We ran r2SCAN meta-GGA on NiCr2S4 (C2/m) and found that its average phonon frequency of the Ni atoms is 153 1/cm, its average phonon frequency of the Cr atoms is 228 1/cm and its average phonon frequency of the S atoms is 274 1/cm.
When an O vacancy (V_O) in rhombohedral Te4O9 (R-3) (frac. coords [0.02, 0.17, 0.26], Wyckoff symbol 18f) is calculated with r2SCAN+rVV10 with HSE06 band edges (remark: further charges may be stable), the zero-phonon energy for electron capture at a centre of charge +2 is 1.85 eV, the Franck–Condon shift for electron capture at charge +2 is 1.22 eV, the mean phonon energy ħω for electron capture at q = +2 is 53 meV, the lower limit of the Huang-Rhys parameter for electron capture at q = +2 is 23.2 and the classical barrier for electron capture by multiphonon emission at a center of charge +2 is 0.08 eV.
We ran r2SCAN meta-GGA on trigonal Sc3ZrCu8 (P3m1) and found that its spectral width of the hyperbolic regime is 0.00 eV and its mean imaginary part of the interband dielectric function from 800 to 2500 nm is 49.
We ran DFT (PBEsol) on monoclinic PtCd2Ag2 (Cm) and found that its formation energy from the elements is -0.14 eV atom⁻¹.
We ran r2SCAN meta-GGA on La2WCrC3 (Cm) and found that its average Bader charge of La is 1.42 e, its average Bader charge of W is 1.14 e, its average Bader charge of Cr is 1.06 e and its average Bader charge of C is -1.68 e.
Experiment gives UCu2Si2 (I4/mmm) an ordered moment of 2 μB (for U, neutron powder diffraction). When UCu2Si2 (I4/mmm) is calculated with TASK, the electronic DOS in a window of about ±0.2 eV centered on the Fermi energy is 0.644 states/eV per atom, the spin polarisation of the electronic states near the Fermi level is 72.75 % and the maximum site-projected spin moment is 2.382 μ_B.
We ran r2SCAN meta-GGA on Sn7GeO16 (Immm) and found that its elastic shear modulus is 101 GPa and its Young modulus is 261 GPa.
When monoclinic CsH2N (Cm) (+2% equibiaxial strain in (100), other strain components zero) is calculated with HSE06 hybrid DFT, the wavenumber of the lowest-lying optical phonon at the Brillouin zone centre (negative if imaginary) is 37.38 1/cm.
When n-type carriers in monoclinic Al7BN8 (Cm) is calculated with r2SCAN + SOC, the Seebeck coefficient S at T = 300 K and doping concentration 1e+18 cm⁻³ is -396 uV/K, the Seebeck coefficient S at T = 300 K and doping concentration 1e+19 cm⁻³ is -206 uV/K and the Seebeck coefficient S at T = 300 K and doping concentration 1e+20 cm⁻³ is -68 uV/K.
We ran r2SCAN meta-GGA on orthorhombic Y2CuAu (Amm2) and found that its bulk modulus B0 is 80 GPa.
We ran r2SCAN meta-GGA on orthorhombic Ca2CuO3 (Immm) and found that its bulk modulus B0 is 125 GPa.
We ran r2SCAN meta-GGA on Mg8Pt2Si (Immm) and found that its electronic density of states N(EF) with SO coupling is 0.36 per eV per atom and its cohesive energy Ec including the spin-orbit interaction is 3.03 eV atom⁻¹.
When hexagonal HgAs2 (P63/mmc) is calculated with DFT (PBEsol), the formation energy from the elements is 0.06 eV atom⁻¹.
We ran r2SCAN meta-GGA on orthorhombic Pd3Au2Zn (Cmmm) and found that its mean imaginary part of the interband dielectric function from 800 to 2500 nm is 29.
We ran HSE06 hybrid DFT on RbNp2Cl7 (Cmmm) and found that its calculated VBM–CBM gap is 3.53 eV.
We ran r2SCAN meta-GGA on monoclinic AgV3O8 (C2/m) and found that its mh* (2° from c) is 0.67 m_e and its hole effective mass at 2° from the a* axis is 34 m_e.
We ran strained cells' stresses (r2SCAN) on spinel ZnGa2O4 (Fd-3m) and found that its AMSET input longitudinal modulus is 314 GPa.
We ran r2SCAN meta-GGA on monoclinic PmBi2PuO8 (C2/m) (remark: 4f levels left out) and found that its energy above the hull (EAH) is 96 meV atom⁻¹, its mass density is 7.72 g/cc and its total magnetic moment without the 4f contribution is 0.00 μB per formula unit.
When a (0001)-oriented rhombohedral V6MnGa surface (R-3m) is calculated with r2SCAN meta-GGA, the work function φ is 4.42 eV.
We ran r2SCAN+rVV10 with HSE06 band edges on hexagonal WS2(0001) deposited on SiO2(101) [P41212] and found that its valence band step from SiO2 to WS2 is 4.72 eV and its conduction band step from SiO2 to WS2 is -1.33 eV.
When tetragonal ZrNi2Cd5 (I4/mmm) is calculated with r2SCAN meta-GGA, the electronic DOS in a window of about ±0.2 eV centered on the Fermi energy is 0.496 states/eV per atom.
We ran r2SCAN+rVV10 on orthorhombic C4H4AgF4N2NbO (Cmce) and found that its average Bader charge of Ag is 0.71 e, its average Bader charge of Nb is 3.03 e, its average Bader charge of C is 0.55 e, its average Bader charge of O is -1.13 e, its average Bader charge of N is -1.28 e and its average Bader charge of H is 0.15 e.
When tetragonal LiInS2 (I41/amd) is calculated with SevenNet-l3i5 (machine-learned potential), the wavenumber of the lowest-lying optical phonon at the Brillouin zone centre (negative if imaginary) is 51.37 1/cm.
We ran r2SCAN with HSE06's shift on amorphous Zr95Lu5 oxide (remark: a learned potential made the glass) and found that its calculated Eg (Tauc) is 5.162 eV and its refractive index (633 nm) is 2.171.
When glassy 65.3Al2O3·34.7TiO2 is calculated with r2SCAN+rVV10 (remark: a learned potential made the glass), the ρ is 3.378 g/cc, the Young modulus is 152.450 GPa, the average number of nearest neighbors per cation is 4.890, the average bond length d_avg is 1.847 Å and the ΔE_form is -3.240 eV atom⁻¹.
When Fm-3m Al(110) on Ia-3 Sc2O3(110) is calculated with r2SCAN+rVV10, the minimum atom–atom distance between film and substrate is 1.82 Å and the interfacial dipole energy is 2.27 eV.
We ran rVV10 on triclinic Pb4H6Cl10Si4 (P-1) and found that its CBM effective mass is 0.71 m_e.
When a (11-20)-oriented hexagonal La2Cu2GeSn surface (P-6m2) (8.8 Å thick film) is calculated with r2SCAN+SOC (remark: doubtful: it includes the strain energy of another functional's geometry), the surface energy γ is 1.23 J/m^2.
We ran r2SCAN with HSE06 band edges on substitutional Li on the Sr site (Li_Sr) in rhombohedral Sr6CaZr(BO3)6 (R-3) (remark: further charges may be stable) and found that its photoluminescence linewidth at 300 K for recombination of a conduction-band electron with the defect in charge state 0 is 0.84 eV.
When tetragonal Dy2MgS4 (I-42d) is calculated with r2SCAN meta-GGA, the formation energy from the elements is -2.12 eV atom⁻¹.
When trigonal Ba3Fe2ScO9 (P-3m1) is calculated with HSE06 hybrid DFT, the calculated band gap in one spin channel is 2.50 eV.
Experiment gives KCr4O8 (I4/m) a saturation moment per atom of 0.68 μB. When KCr4O8 (I4/m) is calculated with r2SCAN meta-GGA, the saturation magnetization is 0.75 T and the spin polarization P at the Fermi energy is 100 %.